Formula	Space group	System	Theory	Remark	Result	measured
WRuCoNi	Pmmm	biaxial ε_∥ = +2%, (001) plane	rev-vdW-DF2	-	DOS within ~0.2 eV of E_F 0.806 states/eV per atom; mean Fermi speed 2.609 10⁵ m/s; spin polarization P close to the Fermi level -30.38 %; max. atomic spin moment m_s 0.552 Bohr magnetons	-
LaY2In3	P4/mmm	-	PBEsol+SOC	-	DOS within ~0.2 eV of E_F 0.540 states/eV per atom	-
TaWSSe3	P3m1	-	optB88-vdW	-	DOS within ~0.2 eV of E_F 0.495 states/eV per atom	-
TaPt	P4/nmm	+3% biaxial strain in the (100) plane, other dimensions held	PBEsol	-	DOS within ~0.2 eV of E_F 0.479 states/eV per atom; mean Fermi speed 5.504 10⁵ m/s; strain-induced change in total energy 45.80 meV per atom; avg. in-plane stress (+ = tension) 13.80 GPa	-
WMoCr	P3m1	(11-20)-oriented surface, slab thickness = 8.6 Å	HSEsol+SOC	-	DOS within ~0.2 eV of E_F 0.632 states/eV per atom	-
CsNa2Bi	Pmmn	-	LDA	-	DOS within ~0.2 eV of E_F 0.161 states/eV per atom	-
NpAsTe	P4/nmm	-	r2SCAN	-	DOS within ~0.2 eV of E_F 1.384 states/eV per atom; spin polarization P close to the Fermi level 88.50 %; max. atomic spin moment m_s 3.487 Bohr magnetons	-
TaHfV2N4	Pmm2	on the lattice of TaNbV2N4	r2SCAN	-	DOS within ~0.2 eV of E_F 0.510 states/eV per atom	-
AuAg2Sn4	C2/m	biaxial ε_∥ = -1.5%, (001) plane	vdW-DF2	-	DOS within ~0.2 eV of E_F 0.379 states/eV per atom	-
TiInF6	R-3m	-	r2SCAN	-	DOS within ~0.2 eV of E_F 0.099 states/eV per atom; spin polarization P close to the Fermi level 23.14 %; max. atomic spin moment m_s 0.409 Bohr magnetons	-
Ni3Sn	Fm-3m	-	r2SCAN-L	-	DOS within ~0.2 eV of E_F 0.708 states/eV per atom; mean Fermi speed 4.628 10⁵ m/s	-
TiNi2Sn	Fm-3m	-	r2SCAN	-	DOS within ~0.2 eV of E_F 0.615 states/eV per atom; mean Fermi speed 3.357 10⁵ m/s	-
ZrNbSn	I4/mmm	-	LDA	-	DOS within ~0.2 eV of E_F 0.550 states/eV per atom	-
ScZrF6	Fm-3m	-	SCAN	-	DOS within ~0.2 eV of E_F 0.615 states/eV per atom	-
MnPt2	Immm	-	TPSS	not the ground state	DOS within ~0.2 eV of E_F 1.091 states/eV per atom; mean Fermi speed 3.491 10⁵ m/s; spin polarization P close to the Fermi level 37.22 %; max. atomic spin moment m_s 3.648 Bohr magnetons	-
orthorhombic Cu2GeSe3	Imm2	(010) surface, 5.8 Å film	r2SCAN	-	DOS within ~0.2 eV of E_F 0.160 states/eV per atom	-
KSc2Br6	P-31m	-	r2SCAN	-	DOS within ~0.2 eV of E_F 1.125 states/eV per atom	-
PtReS4	C2/m	-	r2SCAN+rVV10	-	DOS within ~0.2 eV of E_F 0.474 states/eV per atom	-
Np2Rh2Zn	P4/mbm	-	PBEsol+SOC	-	DOS within ~0.2 eV of E_F 2.133 states/eV per atom; max. atomic spin moment m_s 2.879 Bohr magnetons; max. abs. orbital moment on a single atom 2.515 Bohr magnetons	-
Ir7Zn	Fm-3m	-	PBEsol	doubtful	DOS within ~0.2 eV of E_F 0.747 states/eV per atom	-
Pd2Ni6N	-	slab cut parallel to the (111) plane, slab thickness of about 8 Å, indexed in the ordered cell, Ni atoms nearest the surface replaced with Cu	HSE06	-	DOS within ~0.2 eV of E_F 0.322 states/eV per atom; spin polarization P close to the Fermi level -40.30 %; max. atomic spin moment m_s 0.998 Bohr magnetons	-
Lu4SiSe3	I4/mmm	-	HSE06	-	DOS within ~0.2 eV of E_F 0.255 states/eV per atom	-
HfTiZn	P4/nmm	-	r2SCAN	-	DOS within ~0.2 eV of E_F 1.219 states/eV per atom	-
α-scandium	-	-	PBEsol	-	DOS within ~0.2 eV of E_F 1.942 states/eV per atom; mean Fermi speed 2.345 10⁵ m/s; arithmetic mean of the Voigt and Reuss shear moduli 34.51 GPa; polycrystalline Young's modulus (Hill) 86.20 GPa; polycrystalline Poisson's ratio ν (Hill average) 0.249; isotropic aggregate V_P 5.719 km/s	shear modulus = 29.4 GPa (298 K), Young's modulus = 74.4 GPa (CRC handbook value), Poisson's ratio = 0.279 (polycrystal, 295 K), longitudinal speed of sound = 5.57 km/s (polycrystal, transducer transit time)